First-principles data

crystal, space group, case, experiment, theory, result
ordered Mg0.25Cd0.75O, "Cmmm, orthorhombic", P2/m atomic arrangement, -, HSE, lattice parameter a 6.518 angstrom; b 9.213 angstrom; c-axis length 3.246 angstrom; calculated density 7.251 g/cm³; mean nearest-neighbour distance 2.249 angstrom
Sc6NiPt3Cu6, "P-6, hexagonal", -, -, r²SCAN, lattice parameter a 6.601 angstrom; c-axis length 7.108 angstrom; calculated density 8.018 g/cm³; mean nearest-neighbour distance 2.613 angstrom; d_min(Cu–first shell) 2.504 angstrom; distance from Cu to its farthest first-shell neighbor 3.163 angstrom
ordered Hf0.75Zr0.25O2, "Cmmm, orthorhombic", -, -, r²SCAN, lattice parameter a 7.165 angstrom; b 10.13 angstrom; c-axis length 3.582 angstrom; calculated density 9.638 g/cm³; mean nearest-neighbour distance 2.190 angstrom
pyrochlore Gd2Zr2O7, -, -, "a = 10.53 Å (polycrystal, 99% dense, X-ray diffraction)", GGA-PBEsol, lattice parameter a 10.51 angstrom
GdS2, P21/c, -, "a = 7.926 Å (diffraction, on the paper's own axes)", GGA-PBEsol, lattice parameter a 7.867 angstrom; b 3.881 angstrom; c-axis length 7.757 angstrom
Ru2AgCu4, R3m, +0.75% biaxial strain in the (0001) plane, -, r²SCAN, lattice parameter a 2.662 angstrom; c-axis length 45.21 angstrom; calculated density 10.13 g/cm³; mean nearest-neighbour distance 2.567 angstrom; d_min(Ru–first shell) 2.611 angstrom; distance from Ru to its farthest first-shell neighbor 2.893 angstrom
Li2O, "Pnma, orthorhombic", -, "Li2O (CaF2 type, Fm-3m): density 2.013 g/cm³", HSE, lattice parameter a 5.045 angstrom; b 3.085 angstrom; c-axis length 5.811 angstrom; calculated density 2.194 g/cm³; mean nearest-neighbour distance 1.938 angstrom; d_min(Li–first shell) 1.937 angstrom
Ca3HfPd4, "P4/mmm, tetragonal", -, -, r²SCAN, lattice parameter a 3.414 angstrom; c-axis length 14.30 angstrom